Calculated properties

formula & symmetry & system & measured & theory & remark & result \\
\hline
Ga$_3$Pt$_4$MnCa$_2$ & P$\bar{4}$m2 & - & - & r²SCAN & - & stiffness coefficient c$_{11}$ 145 GPa; stiffness coefficient c$_{12}$ 91.9 GPa; stiffness coefficient c$_{13}$ 99.0 GPa; stiffness coefficient c$_{33}$ 177 GPa; stiffness coefficient c$_{44}$ 38.9 GPa; stiffness coefficient c$_{66}$ 50.7 GPa \\
Ag2MnSiSe4 & I-4 & on the lattice of Na2MnSiSe4 & - & PBEsol & doubtful: it relaxed to a cell whose proportions differ from the given one's by over 8% & maximum local spin moment 4.122 Bohr magnetons \\
amorphous BSiO$_x$N$_y$ (B:Si = 58:42, O:N = 93:7) & - & - & - & r2SCAN+rVV10 & a learned potential made the glass & mass per unit volume 2.073 g/cc; E 44.046 GPa; mean coordination of the cations 3.404; average bond length 1.502 angstrom; ΔE$_f$ -2.581 eV atom⁻¹ \\
TiN(100)/1L-TiS$_3$ junction & - & - & - & r2SCAN+rVV10 with HSE06 band edges & this method failed a lab check: a barrier's change between two contacts, against spectra & electron barrier height 0.063 eV; hole barrier height 1.052 eV \\
SnCrYO$_6$ & Cc & - & - & r2SCAN+U & - & hole eff. mass (b direction) 2.2 m_e; hole effective mass m$_h$* at 21° from [100] 3.5 m_e; hole effective mass at 7° from [101] 7.6 m_e \\
V$_4$La$_{11}$O$_{26}$ & P$\bar{1}$ & - & - & r2SCAN+U & - & incompressibility 94 GPa \\
(110)-oriented Sn$_4$AgSe$_5$ surface & I4/m & 19.6 Å thick & - & r²SCAN & - & γ$_{surf}$ 0.26 J/m2 \\
amorphous Si56Al32Zr12 oxide & - & - & - & r2SCAN+rVV10 & a learned potential made the glass & electronic dielectric constant 2.54; ε$_{static}$ 6.22 \\
PtCoO$_2$(0001) [R$\bar{3}$m] on a Ta$_2$O$_5$(100) [C2/c] substrate & - & - & - & r2SCAN+rVV10 & - & smallest cross-interface atomic separation 2.00 angstrom; interface dipole (ID) -0.82 eV \\
Sr6N3ClF2 & P-3m1 & - & - & r²SCAN & - & electron band mass 0.45 m_e \\
Ga$_2$Ni$_2$Cr & P4/nmm & - & - & r²SCAN & - & crystal density 8.44 g/cc; decomposition energy (negative if stable) 40 meV per atom; cohesive energy of the solid 3.98 eV atom⁻¹; total density of states (TDOS) at E$_F$ 0.37 per eV per atom \\
Na2BeGeO4 & P21/c & - & - & r²SCAN & - & stiffness coefficient c$_{11}$ 183 GPa; stiffness coefficient c$_{12}$ 64.5 GPa; stiffness coefficient c$_{13}$ 69.2 GPa; stiffness coefficient c$_{22}$ 122 GPa; stiffness coefficient c$_{23}$ 40.9 GPa; stiffness coefficient c$_{33}$ 130 GPa \\
CaHf15O31 & P1 & - & - & r²SCAN & - & hafnium 5d occupation number per atom 1.7; mean energy of the filled hafnium 5d states measured from the valence band edge -3.35 eV; oxygen 2p occupation number per atom 5.0; mean energy of the filled oxygen 2p states measured from the valence band edge -2.35 eV \\
(010)-oriented PbTlI$_3$ surface & Cmcm & terminated by half a plane of Tl over 2 I & - & r2SCAN+rVV10 & - & Tl surface-atom displacement along the outward normal, referenced to the slab center -0.59 angstrom \\
PaS$_2$I & Pmmn & - & - & r2SCAN+rVV10 shifted to the HSE06 gap & - & RI at 589 nm (along a) 3.28; refractive index n along [010] at λ = 589 nm 3.27; refractive index n in the crystallographic c direction at λ = 589 nm 3.85 \\
MgSnSb2 & R3m & - & - & r2SCAN+rVV10 & - & V/N 34.3 Å3/atom \\
CoSb2O6 & P42/mnm & - & optical gap = 1.82 eV (powder, UV-visible spectroscopy) & HSE06 & - & calculated E$_g$^dir 1.87 eV; calculated band gap with SOC 1.87 eV \\
β-Ni$_2$As$_2$O$_7$ & C2/m & - & - & r2SCAN+U & - & magnitude of e²qQ/h at the As site 118 MHz; highest pure quadrupole resonance frequency of arsenic 59.2 MHz \\
MnK$_2$H$_9$ & P$\bar{6}$2m & - & - & r²SCAN & - & m$_e$* (∥ ab) 5.8 m_e; electron effective mass along [001] 1.8 m_e \\
PdRh$_2$LaB & P4/mmm & - & - & r²SCAN & - & real permittivity ε′ at 633 nm 14; optical dielectric constant (imaginary part, 633 nm) 27 \\
AgAu2Sn2 & Immm & - & - & r²SCAN & - & silver 4d occupation number per atom 9.8; occupied Ag 4d band centre relative to E$_F$ -4.91 eV; gold 5d occupation number per atom 9.6; occupied Au 5d band centre relative to E$_F$ -4.89 eV; tin 5s occupation number per atom 1.7; occupied Sn 5s band centre relative to E$_F$ -7.08 eV \\
MgCrB4 & Pbam & - & - & r²SCAN & - & V/N 9.0 Å3/atom \\
V$_3$HfO$_6$ & R$\bar{3}$ & (0001) in-plane biaxial strain of -0.8% & - & PET-MAD-S 1.6 (machine-learned potential) & - & elastic strain energy 1.334 meV per atom; ⟨σ$_∥$⟩ (tension positive) -2.202 GPa \\
Al$_5$Zr$_2$Si & P4/mmm & - & - & r²SCAN & - & crystal density 4.21 g/cc; cohesive energy of the solid 4.74 eV atom⁻¹; total density of states (TDOS) at E$_F$ 0.218 per eV per atom \\
BaMo2O2(P2O7)2 & P21/c & - & - & r2SCAN+U & - & distance to the convex hull 6 meV per atom; crystal density 3.84 g/cc \\
HfS & P63/mmc & on the lattice of TiS & - & PBEsol & - & in-plane ρλ product 13.59 10⁻¹⁶ Ω m²; out-of-plane (c-axis) ρλ product 13.41 10⁻¹⁶ Ω m² \\
Al$_2$MnLi & P4/mmm & - & - & r²SCAN & - & energy advantage of parallel spin alignment over the best alternative arrangement -50 meV per magnetic atom \\
RuBi$_2$Ba$_3$O$_9$ & P$\bar{1}$ & - & - & r²SCAN & - & highest phonon frequency ω$_{max}$ 663 cm⁻¹; centroid of the phonon DOS 240 cm⁻¹; θ$_D$ (from mean phonon frequency) 461 K; largest phonon band gap 16 cm⁻¹; zero-point energy (ZPE) 44.7 meV per atom; mass-specific isochoric heat capacity at 298 K 0.302 J/(g K) \\
Au$_6$Cu$_5$As & Immm & - & - & r²SCAN & - & average Bader volume of Cu 11.1 Å3; average Bader volume of Au 18.3 Å3; average Bader volume of As 16.7 Å3 \\
Ir$_6$CoTi & P4/mmm & - & - & r²SCAN & - & Ti 3d PDOS at E$_F$ (states/eV/Ti atom) 0.43; Co 3d PDOS at E$_F$ (states/eV/Co atom) 1.17; Ir 5d PDOS at E$_F$ (states/eV/Ir atom) 0.67 \\
double perovskite TaYBa$_2$O$_6$ & Fm$\bar{3}$m & Ba vacancy & - & r2SCAN with HSE06 band edges & further charges may be stable; The perfect crystal gains by a distortion that a defect or a carrier set off in another calculation, so it is probably unstable at 0 K, and these numbers are for the undistorted form & ZPL (e⁻ capture at q = -1) 4.14 eV; Franck–Condon shift for electron capture at charge -1 1.26 eV; average phonon energy ⟨ħω⟩ for electron trapping at a defect of charge -1 52 meV; lower-bound estimate of the Huang–Rhys parameter S for electron trapping in charge state -1 24.2; configuration-coordinate crossing-point barrier for electron capture by the -1 charge state 1.65 eV; vertical emission energy for radiative electron capture by the -1 state 2.88 eV \\
huntite-type YAl$_3$B$_4$O$_{12}$ & - & - & density = 3.72 g/cm³ (huntite type, single crystal) & r²SCAN & - & distance to the convex hull 0.0 meV per atom; cohesive energy of the solid 6.77 eV atom⁻¹; crystal density 3.74 g/cc \\